{"compound": "Sr3CoTaO7", "space_group": "Aea2", "method": "r2SCAN+U", "splitting between the top valence band and the next same-spin band [eV]": 0.69}
{"compound": "Ga₂P₂Rb₂S₉", "space_group": "Pmn2₁", "method": "HSE", "electronic dielectric constant": 3.79, "RI": 1.95, "Δn": 0.034, "sub-bandgap reflectance": 0.103, "optical polarizability [Å³ per formula unit]": 46.4}
{"compound": "Fe₃Hf₂Si", "space_group": "P6₃/mmc", "method": "r²SCAN", "abs(m_spin) on Hf (SOC) [Bohr magnetons]": 0.45, "abs(m_spin) on Fe (SOC) [Bohr magnetons]": 2.08, "total spin moment M_spin with spin–orbit coupling (SOC) [μB per formula unit]": 4.39}
{"compound": "MnNiZr₄", "space_group": "I422", "method": "r²SCAN", "plasma frequency [eV]": 2.11, "rms band velocity at the Fermi level [×10⁵ m/s]": 1.62, "λ × ρ0 [×10⁻¹⁶ Ω m²]": 19.6, "ωp,min [eV]": 1.93, "Drude plasma energy (maximum over directions) [eV]": 2.19, "product of resistivity and electron mean free path along the most favourable axis [×10⁻¹⁶ Ω m²]": 18.3}
{"compound": "Bi₂MgNi₂Ti", "space_group": "I-42d", "method": "r²SCAN", "remark": "signs depend on the cell's orientation", "piezo coefficient d14 [pC/N]": -5.3, "piezo coefficient d36 [pC/N]": -4.9}
{"compound": "In2O3", "space_group": "Pbcn", "experiment": "In2O3 (cubic bixbyite, Ia-3): highest zone-centre phonon = 636.2 cm⁻¹ (single crystal, 10 K, Raman spectroscopy)", "method": "r²SCAN", "remark": "without LO-TO splitting", "ω_max(Γ) [cm^-1]": 619}
{"compound": "AuGa₂", "space_group": "Fm-3m", "method": "MS2", "c33 [GPa]": 107, "c44 [GPa]": 26.6, "c66 [GPa]": 26.6}
{"compound": "Br₆InMnY", "space_group": "P-31c", "method": "r2SCAN+U+rVV10 shifted to the HSE06 gap", "direct absorption onset at α = 1 μm⁻¹ [eV]": 3.80, "calculated energy difference ΔE (absorption onset minus band gap) [eV]": 0.13, "direct absorption onset at α = 10 μm⁻¹ [eV]": 3.98, "589 nm absorption coefficient due to k-conserving transitions [per μm]": 0.00, "theoretical maximum power conversion efficiency of a 0.5 μm thick solar cell from direct absorption [%]": 0.3}
{"compound": "AlCu₃", "space_group": "Pmm2", "method": "r²SCAN", "a-axis lattice constant [Å]": 2.724, "b lattice parameter [Å]": 4.151, "c-axis lattice parameter [Å]": 4.295, "mass density [g cm⁻³]": 7.441, "mean nearest-neighbour (NN) spacing [Å]": 2.534}
{"compound": "Pd₄RuTi₃", "space_group": "P4/mmm", "method": "GGA-PBEsol", "incompressibility [GPa]": 197}
{"compound": "natrotantite (Na₂O₁₁Ta₄)", "system": "(10-14) face, top layer O, then Na, from the bulk band edges", "method": "HSE", "surface electron affinity χ [eV]": 3.34}
{"compound": "BaO₆RuSn", "space_group": "P-31c", "method": "HSE", "calculated VBM–CBM gap [eV]": 1.69}
{"compound": "O₇Ti₂Y₂", "space_group": "Cmc2₁", "method": "r²SCAN", "powder SHG coefficient [pm/V]": 5.98, "d_max for E(2ω) ∥ E(ω) [pm/V]": 10.2, "Miller δ [pm/V]": 0.108}
{"compound": "Ba₂O₆RhSr", "space_group": "C2/m", "method": "r²SCAN", "Curie–Weiss temperature [K]": -143}
{"compound": "Br₂O₂PrTb", "space_group": "P4mm", "method": "r2SCAN+rVV10", "closest Tb–O contact distance [Å]": 2.25, "closest Pr–O contact distance [Å]": 2.35, "closest Pr–Br contact distance [Å]": 3.20, "closest Tb–Br contact distance [Å]": 3.23}
{"compound": "Mg2Al3MoS8", "space_group": "R-3m", "method": "r²SCAN", "principal EFG component Vzz at the Mg site [×10²¹ V/m²]": -0.27, "(Vxx − Vyy)/Vzz at the Mg site": 0.00, "absolute value of the nuclear quadrupole coupling constant of magnesium [MHz]": 1.28, "Mg NQR frequency ν_NQR (highest line) [MHz]": 0.383, "principal EFG component Vzz at the Al site [×10²¹ V/m²]": 0.26, "(Vxx − Vyy)/Vzz at the Al site": 0.94}